First-principles data

ScMo<sub>6</sub>S<sub>8</sub> in P1; r2SCAN; elastic stiffness constant C<sub>11</sub> 146 GPa; elastic stiffness constant C<sub>12</sub> 49.6 GPa; elastic stiffness constant C<sub>13</sub> 46.6 GPa; elastic stiffness constant C<sub>22</sub> 177 GPa; elastic stiffness constant C<sub>23</sub> 55.5 GPa; elastic stiffness constant C<sub>33</sub> 164 GPa
Hg<sub>2</sub>CdTe<sub>3</sub> in Imm2; r²SCAN+rVV10; ρ 7.15 g/cm^3; energy above the convex hull of competing phases 4 meV per atom; cohesive energy (E<sub>coh</sub>) 2.00 eV per atom
Pt<sub>7</sub>Ni in Fm-3m, -1% biaxial strain in the (001) plane; PBEsol; lowest zone-center optical phonon frequency (negative if imaginary) 80.25 1/cm
bismuth indate in Pnma; r²SCANh; volume per atom 13.6 A^3/atom; vs experiment: volume 13.99 Å³/atom (diffraction)
ScPd<sub>6</sub>Ga<sub>2</sub> in C2/m; HISS; theoretical bandgap energy 0.00 eV
Sc5S4Cl2 in P3m1; r²SCAN with the coupling to phonons; Sommerfeld coefficient γ (r2SCAN, SOC-corrected where applicable) 28.05 mJ/(mol K²)
La8ZnGa2 in C2/m; r2SCAN; bare intraband plasma frequency ħω_p 2.17 eV; lowest unscreened intraband plasma energy over electric-field directions 1.92 eV; lowest plasmon energy ħω_pl 11.41 eV; plasmonic figure of merit −ε′/ε″ at 633 nm 0.41; absorptance averaged over the solar spectrum in the opaque limit 33 %; T<sub>lum</sub> (film thickness 10 nm) 19 %
copper metaborate CuB2O4; r2SCAN; average vibrational frequency of the copper atoms 220 1/cm; average vibrational frequency of the boron atoms 858 1/cm; average vibrational frequency of the oxygen atoms 610 1/cm
strontium zincate in I-42d; r2SCAN; volume per atom 14.2 A^3/atom; vs experiment: SrZnO2 (Pnma): volume 13.90 Å³/atom (diffraction)
AcMg<sub>3</sub>Sb<sub>3</sub> in R-3; r²SCAN+rVV10; E_above_hull 0.0 meV per atom; cohesive energy (E<sub>coh</sub>) 3.31 eV per atom; ρ 4.90 g/cm^3; formation energy with SOC -0.784 eV per atom
CoCuTi<sub>2</sub> in Imm2; r2SCAN (remark: without LO-TO splitting); highest-frequency Γ mode without LO–TO splitting 296 1/cm
MnAlIrO<sub>6</sub> in P-31c, at 600 K; r²SCAN+U (remark: metallic, and in good metals electrons carry most of the heat; the lattice part leaves out scattering by electrons, so may be too high); κ<sub>ph</sub> 4.5 W m-1 K-1; monoisotopic lattice thermal conductivity 4.5 W m-1 K-1; lattice thermal conductivity at a grain size of 100 nm 3.8 W m-1 K-1; phonon thermal diffusivity 1.1 mm²/s; volumetric specific heat at constant volume 3.96 MJ/(m³ K); anharmonic phonon linewidth as a percentage of phonon frequency (weighted by heat capacity) 2.8